When monoclinic sodium bisulfide (NaSH) (space group P21/m, no. 11) is calculated with r2SCAN+rVV10, the largest principal effective mass of holes is 2.54 m0, the separation ΔE between the top valence band and the next lower band at the hole band edge is 0.06 eV, the min[E_CB2(k) − E_CB1(k)] for k near the CBM is 0.54 eV, the smallest separation ΔE_min to the next band for near-edge hole states is 0.00 eV, the abs(Ec↑ − Ec↓) is 0.00 eV and the energy separation between the VBM and the opposite-spin valence band edge is 0.00 eV.

We ran PBEsol, at 300 K with vibrations on HfZr (space group P-6m2) and found that its finite-temperature volume V at 300 K (DFT-PBEsol, vibrations included) is 22.17 Å^3/atom.

When monoclinic AgI2Cl (space group Cm, no. 8) is calculated with r2SCAN+rVV10, the crystal density is 5.19 g cm⁻³ and the crystal binding energy relative to isolated atoms is 2.09 eV atom⁻¹.

When orthorhombic BaRh3Pb2 (space group Pmmn, no. 59) is calculated with DFT (r2SCAN), the calculated band-gap energy is 0.00 eV.

When Rb6Po2S (space group P-62m) is calculated with r2SCAN+rVV10, the E_f is -1.11 eV atom⁻¹.

When cubic TaOsGe (space group F-43m, no. 216) is calculated with DFT (r2SCAN), the total magnetic moment per atom is 0.00 μ_B/atom.

When hexagonal GdCd3 (space group P63/mmc, no. 194) is calculated with DFT (r2SCAN), the largest atomic magnetic moment is 7.26 μB, the net magnetization is 0.00 T, the magnitude of the spin polarization at the Fermi level is 0.0 % and the magnetic energy difference ΔE = E_other − EFM (lowest-energy other order) is -24 meV per magnetic atom.

We ran DFT (r2SCAN) on orthorhombic tin(II) selenide (SnSe) (space group Pmn21, no. 31) and found that its calculated band-gap energy is 0.81 eV. As measured, SnSe (orthorhombic GeSe-type, Pnma) has a band gap of 0.92 eV.

When rock-salt calcia (uniaxial [111] strain of -0.8%) is calculated with DFT-PBEsol (remark: without LO-TO splitting), the ω_max(Γ) is 280 cm-1. When unstrained CaO (Fm-3m) is measured, the highest zone-centre phonon is 295 cm⁻¹ (infrared dielectric response).

We ran DFT (r2SCAN) on LaYCoN3 (space group Imm2) and found that its average volume per atom is 13.7 Å^3/atom.

We ran rev-vdW-DF2 on orthorhombic ScSeI (space group Pmmn, no. 59) and found that its crystal density is 4.55 g cm⁻³ and its signed distance to the hull of all other phases (positive above) is -1 meV atom⁻¹.

When Ti3ZnN (space group Pm-3m) is calculated with DFT (r2SCAN), the crystal density is 5.43 g cm⁻³, the signed distance to the hull of all other phases (positive above) is 23 meV atom⁻¹, the crystal binding energy relative to isolated atoms is 5.04 eV atom⁻¹ and the density of states at the Fermi level is 0.61 per eV per atom.

When Li4SO (space group P4/mmm) is calculated with DFT-PBEsol, the ω_max(Γ) of the simulation cell is 651.2 cm-1.

When Zr5CuAs3 (space group P63/mcm) is calculated with DFT-PBE, the total magnetic moment per atom is 0.00 μ_B/atom.

When cubic Ti6OsSi (space group Pm-3, no. 200) is calculated with DFT (r2SCAN), the E_f is -0.40 eV atom⁻¹.

We ran DFT (r2SCAN) on BaPd3Al2 (space group P6/mmm) and found that its average volume per atom is 19.3 Å^3/atom.

When cubic dicobalt phosphide (Co2P) (space group Fm-3m, no. 225) is calculated with DFT (r2SCAN), the signed distance to the hull of all other phases (positive above) is -96 meV atom⁻¹ and the density of states at the Fermi level is 0.44 per eV per atom.

When trigonal Al2GeC2 (space group P-3m1, no. 164) is calculated with DFT (r2SCAN), the E_f is 0.47 eV atom⁻¹.

We ran DFT-PBEsol on trigonal Li2Ag3H (space group P-3m1, no. 164) and found that its lowest principal resistivity ρ_min at 300 K (phonon scattering only) is 3.20 μΩ cm, its resistivity anisotropy ρ_max/ρ_min is 6.78 and its electrical resistivity of a square nanowire 8 nm wide at 300 K is 9.0 μΩ cm.

When monoclinic B2SO6 (space group C2, no. 5) is calculated with r2SCAN+rVV10, the E_f is -1.94 eV atom⁻¹.

When rhombohedral Ni6Be3Si2 (space group R-3m, no. 166) (compare: mixture) is calculated with RPBE against the same mixture, the energy above the competing-phase mixture (RPBE) is 27 meV atom⁻¹.

When TlAgF6 (space group P42/m) is calculated with DFT (r2SCAN), the calculated band-gap energy is 0.82 eV.

We ran PW91 on MgZnO2 (space group P-4m2) (+0.8% biaxial strain in the (100) plane) and found that its average volume per atom is 12.4 Å^3/atom.

When orthorhombic KCuMnS2 (space group Cccm, no. 66) is calculated with DFT (r2SCAN), the calculated band-gap energy is 2.03 eV.